Computed values

non-crystalline Se0.89Ge0.11
functional: r2SCAN+rVV10
remark: a learned potential made the glass
ρ: 4.19 g/cc

LaSb3 [Pm-3m]
functional: r2SCAN+rVV10
average volume per atom: 27.9 Å³ per atom

TiNiAs [Pnma]
functional: r²SCAN
electron-phonon coupling strength: 0.41
percentage of the electron-phonon coupling constant λ from the three lowest branches: 20 %
SC transition temperature (Tc): 0.41 K
superconducting critical temperature Tc (anisotropic calculation): 0.48 K
critical temperature Tc estimated with McMillan's equation: 0.47 K
Tc (Allen-Dynes): 0.47 K

Tb5Au2Sb [I4/mcm]
functional: r²SCAN
incompressibility: 70 GPa

CsCu2Br2Cl [Cmcm]
functional: r2SCAN+rVV10
occupation n_3p per Cl atom: 5.6
barycentre of the filled part of the Cl 3p band referenced to the valence band edge Ev: -4.88 eV

ZrGa [I41/amd], (001) facet, outermost layer Zr, subsurface Ga
functional: r²SCAN
directionally averaged tensile surface stress: -0.2 N/m

La14YSc [P4/mmm]
functional: r²SCAN
occupation n_5d per La atom: 2.4
occupied La 5d band center relative to the Fermi level: -0.89 eV
occupation n_4f per La atom: 0.1
occupied La 4f band center relative to the Fermi level: -0.55 eV
occupation n_4d per Y atom: 1.8
occupied Y 4d band center relative to the Fermi level: -0.76 eV

MgNiPdF6 [P42nm]
functional: r2SCAN+U
electron eff. mass (ab plane): 6.9 m₀

CaAg2Sn [Fm-3m]
functional: r²SCAN
imaginary part of the interband dielectric function at 3 eV: 7.8
imaginary part of the interband dielectric function at 5 eV: 6.3

Nb6W [C2/m]
functional: HSE06
calculated Eg: 0.00 eV

AgCu(SeO4)2 [P-1], at 300 K
functional: r²SCAN
grain-interior phonon thermal conductivity parallel to a at 100 nm grain size: 2.4 W/m·K
lattice thermal conductivity along the b axis within a single 100 nm grain: 2.1 W/m·K
κL along c in a single 100 nm grain: 1.9 W/m·K

Sc10Ge3Bi3 [P-62m]
functional: r²SCAN
mean Bader atomic volume of scandium: 14.3 Å3
mean Bader atomic volume of germanium: 33.4 Å3
mean Bader atomic volume of bismuth: 37.2 Å3

FeNi5Pt6 [Cmmm]
functional: r²SCAN
Fe 3d contribution to N(EF) in states per eV per Fe atom: 0.32
Ni 3d contribution to N(EF) in states per eV per Ni atom: 1.15
Pt 5d contribution to N(EF) in states per eV per Pt atom: 0.47

Gd2TeS2 [P-3m1]
functional: r2SCAN+rVV10
valence-band hole effective mass within the ab plane: 0.62 m₀
c-axis hole effective mass: 0.44 m₀

Ba3MgIr2O9 [P-3m1], at 600 K
functional: r²SCAN
remark: metallic, and in good metals electrons carry most of the heat; the lattice part leaves out scattering by electrons, so may be too high
κL,a: 3.2 W/m·K
lattice thermal conductivity along the b axis: 3.2 W/m·K
lattice thermal conductivity along the c axis: 2.8 W/m·K

La2Pt4AuAs3 [P-4m2]
functional: r²SCAN
nearest-neighbour Pt–As distance: 2.41 Å
nearest-neighbour Pt–Au distance: 2.63 Å
nearest-neighbour La–Pt distance: 3.35 Å

LaMgAsO [P4/nmm]
functional: PBEsol
average volume per atom: 19.8 Å³ per atom

K3MgTi7O16 [P1]
functional: r2SCAN+U
distance to the convex hull: 0.0 meV/atom
mass density: 3.37 g/cc

YNiSb [P63/mmc]
functional: r²SCAN
average volume per atom: 21.1 Å³ per atom
experimental value: YNiSb (F-43m): volume 20.96 Å³/atom (diffraction)

delafossite CuGaO2 [R-3m], -0.5% biaxial strain in the (10-10) plane
functional: TASK
calculated minimum direct energy gap: 2.639 eV
experimental value: CuGaO2 (Pna21): optical gap 1.47 eV (at an unstated temperature, by diffuse reflectance, on a powder)

Ca3TiNb3N8 [R-3m]
functional: r²SCAN
Ca 3d contribution to N(EF) in states per eV per Ca atom: 0.14
Ti 3d contribution to N(EF) in states per eV per Ti atom: 0.14
Nb 4d contribution to N(EF) in states per eV per Nb atom: 0.42
N 2p contribution to N(EF) in states per eV per N atom: 0.071

non-crystalline Se0.51Sb0.24As0.17Te0.08
functional: r2SCAN+rVV10
remark: a learned potential made the glass
vibrational specific heat (harmonic, T = 100 K): 0.204 J/(g K)
vibrational specific heat (harmonic, T = 150 K): 0.234 J/(g K)
vibrational specific heat (harmonic, T = 200 K): 0.248 J/(g K)
vibrational specific heat (harmonic, T = 250 K): 0.256 J/(g K)
vibrational specific heat (harmonic, T = 300 K): 0.260 J/(g K)
vibrational specific heat (harmonic, T = 400 K): 0.264 J/(g K)

Rb2Pb(SeO4)2 [R-3m]
functional: r²SCAN
calculated Eg: 4.29 eV

Y6PtAs2S3 [C2/m]
functional: r²SCAN
shear elastic modulus: 48.5 GPa
Young's modulus of elasticity: 122 GPa
ν: 0.26
mass density: 5.86 g/cc
modulus of hydrostatic compression: 84.1 GPa
universal anisotropy index (5G_V/GR + KV/KR − 6): 0.65